When the hafnium nickel arsenide Hf4Ni3As8 (space group P-4m2) is calculated with DFT-r2SCAN, the electrons per atom (filled shells, As 4p) is 3.6 and the band centre from the Fermi level (filled shells, As 4p) is -4.33 eV. We ran PET-OMat-S (machine-learned potential) on the scandium nickel silicide ScNiSi (space group P-62m) and found that its shear modulus (Hill average) is 71.36 GPa, its Young's modulus (Hill average) is 181.5 GPa, its elastic constant C11 is 218.7 GPa, its elastic constant C12 is 67.35 GPa, its elastic constant C13 is 107.5 GPa and its elastic constant C33 is 191.7 GPa. We ran r2SCAN+U on BiFeO6Sb (space group P-3) (at T = 600 K) and found that its frequency below which heat is carried in 100 nm grains (50%) is 62 cm-1 and its frequency below which heat is carried in 100 nm grains (90%) is 236 cm-1. We ran DFT-HSE06 on CsSbTe2 (space group R3m) (strained +3.6% in shear between [0001] and [11-20]) and found that its mean electron mass is 0.16 m_e. We ran DFT-r2SCAN on F4Na2O2W (space group Pbcn) and found that its electron Frohlich coupling is 21.4, its hole Frohlich coupling is 22.4 and its mean longitudinal polar phonon is 43 meV. We ran r2SCAN + SOC on AgAlGeSe4 (space group I-4) and found that its r2SCAN gap with the coupling is 1.84 eV. Measurements on AgAlGeSe4 (phase not stated) find a band gap of 2.02 eV. When BaNbO6PbTi (space group I4/mmm) (P = 4.5 GPa) is calculated with DFT-PBEsol, the volume is 12.6 Å³/atom. When ordered W0.5Mo0.5Co4Al (space group P3m1) is calculated with DFT-r2SCAN (remark: doubtful), the volume is 12.1 Å³/atom. We ran r2SCAN+rVV10 with HSE06 band edges on a Sb-for-Se substitution (Sb_Se) in P6Rb4Se18Th2 (space group P-1) (lattice site 2i, frac. coords [0.11, 0.27, 0.83]) and found that its unpaired electrons (charge +1) is 0.00, its unpaired electrons (charge 0) is 1 and its unpaired electrons (charge -1) is 0.00. When Ga4NP3 (space group R3m) is calculated with PET-OMAD-S (machine-learned potential), the lowest optical phonon at the zone centre (negative if imaginary) is 60.75 cm⁻¹. We ran r2SCAN shifted to the HSE06 gap on RbKMg2H6 (space group P4/mmm) and found that its onset of direct absorption at 1 per μm is 5.54 eV, its calculated onset above band gap is 2.16 eV, its onset of direct absorption at 10 per μm is 5.85 eV, its direct absorption at 589 nm is 0.00 per μm and its efficiency of an ideal solar cell 0.5 μm thick by direct absorption is 0.0 %. We ran DFT-r2SCAN on LaNiRhZn intermetallic (space group R3m) and found that its interband ε2 (0.5 eV) is 41, its interband ε2 (0.75 eV) is 42, its interband ε2 (1 eV) is 28, its interband ε2 (1.25 eV) is 18, its interband ε2 (1.5 eV) is 19 and its interband ε2 (2 eV) is 19. We ran DFT-r2SCAN on the barium silver fluoride BaAg7F12 (space group Im-3) and found that its nearest neighbours (Ag–F) is 2.26 Å and its nearest neighbours (Ba–F) is 2.86 Å. We ran DFT-r2SCAN on a Ge2K2O3(210) slab (space group I2_13) and found that its surface energy is 0.57 J/m2. We ran r2SCANh on alpha-silver gallium oxide (space group R-3m) (remark: without LO-TO splitting) and found that its top optical phonon is 685 cm-1. Experiment gives it a highest zone-centre phonon of 674 cm⁻¹ (3-layer polytype, powder, Raman). We ran DFT-r2SCAN on Mg6Pt2Au intermetallic (space group Immm) and found that its interband ε2 (3 eV) is 4.3 and its interband ε2 (5 eV) is 2.6. We ran mBEEF on the lithium silver yttrium selenide Li3AgY4Se8 (space group P-3m1) and found that its hole mass (harmonic mean over directions) is 0.458 m_e. When Rh3RuO8 (space group Immm) (double counting: fixed, bands: r2scan, kelvin: 600) is calculated with r2SCAN+DMFT at 600 K with a fixed double counting, paramagnetic, the paramagnet's gap by DMFT is 0.0 eV, the mass enhancement by DMFT is 1.32, the electronic heat capacity coefficient γ by DMFT, per formula unit is 26.9 mJ/(mol K²), the paramagnet's largest lasting local moment along one axis by DMFT is 0.41 μB and the largest instantaneous local moment along one axis by DMFT is 1.62 μB. We ran optB86b-vdW on antifluorite magnesium stannide (space group Fm-3m) and found that its isotropic shear modulus is 29.8 GPa, its isotropic Young's modulus is 72.6 GPa, its isotropic Poisson's ratio is 0.216, its elastic constant C11 is 76.2 GPa, its elastic constant C12 is 25.8 GPa and its elastic constant C13 is 25.8 GPa. In experiments on it, the shear modulus is 34.2 GPa (single crystal, isotropic average of measured single-crystal elastic constants), the C11 is 82.4 GPa (sound velocities) and the C12 is 20.8 GPa (300 K). When a Mn-for-Ca substitution (Mn_Ca) in ordered Sr0.25Ca0.75Te (space group Cmmm) (2b site (0.5, 0, 0), under growth conditions most favorable to the defect) is calculated with r2SCAN+rVV10 with HSE06 band edges, the formation energy with Fermi level at valence band top (charge -1) is 2.91 eV. We ran DFT-r2SCAN on the thulium nickel arsenide Tm2NiAs2 (space group P6_3/mmc) and found that its elastic constant (C11) is 189 GPa, its elastic constant (C12) is 89.2 GPa, its elastic constant (C13) is 69.1 GPa, its elastic constant (C33) is 145 GPa and its elastic constant (C44) is 66.0 GPa. When AgMgF3 (space group R-3) is calculated with DFT-r2SCAN, the mean Bader charge (Ag) is 0.78 e, the mean Bader charge (Mg) is 1.79 e and the mean Bader charge (F) is -0.86 e. We ran r2SCAN+rVV10 on a P-for-Te substitution (P_Te) (site 1 of 4) in GeSc2Te4 (space group R3m) (P doping level: 25%) and found that its lattice constant a is 3.949 Å, its lattice constant c is 41.43 Å, its mean distance from the doped site to its 3 nearest neighbours is 2.468 Å and its change in volume per atom is -9.390 %. We ran DFT-r2SCAN on MoAl5 intermetallic (space group R-3c) and found that its shear modulus is 100 GPa and its Young's modulus is 239 GPa. When BaPdCuAl intermetallic (space group R3m) is calculated with DFT-r2SCAN, the states at the Fermi level per eV per atom of its element (Ba 5d) is 0.67, the states at the Fermi level per eV per atom of its element (Pd 4d) is 0.24, the states at the Fermi level per eV per atom of its element (Cu 3d) is 0.11 and the states at the Fermi level per eV per atom of its element (Al 3p) is 1.02. When ZrCuGa5 intermetallic (space group P4/mmm) is calculated with DFT-HSE06 (remark: doubtful: it includes the strain energy of another functional's geometry), the energy of formation is -0.27 eV/atom. We ran HSE06+D3 on the niobium tungsten rhenium sulfide NbWReS6 (space group P1) and found that its energy of formation is -1.00 eV/atom. We ran DFT-r2SCAN on the lutetium manganese germanide LuMn2Ge2 (space group I4/mmm) and found that its bulk modulus is 82 GPa. We ran r2SCAN with HSE06's shift on melt-quenched amorphous In0.49Sn0.39Si0.12O1.75 (remark: a learned potential made the glass) and found that its calculated Tauc gap is 2.453 eV and its refractive index at 633 nm is 2.014. We ran DFT-r2SCAN on Ag6InGa5 (space group C2/m) and found that its width of hyperbolic range is 0.00 eV and its mean interband ε2 from 800 to 2500 nm is 38. When Sc5ZrIn2 intermetallic (space group Pbam) is calculated with DFT-r2SCAN, the bulk modulus is 70 GPa. When silver indium telluride (space group I-42d) is calculated with HSE06 + SOC, the undoped conductivity over relaxation time (a, 600 K) is 0.0012 ×10¹⁸ per Ω m s, the undoped conductivity over relaxation time (a, 900 K) is 0.029 ×10¹⁸ per Ω m s, the undoped conductivity over relaxation time (c, 600 K) is 0.0013 ×10¹⁸ per Ω m s and the undoped conductivity over relaxation time (c, 900 K) is 0.029 ×10¹⁸ per Ω m s.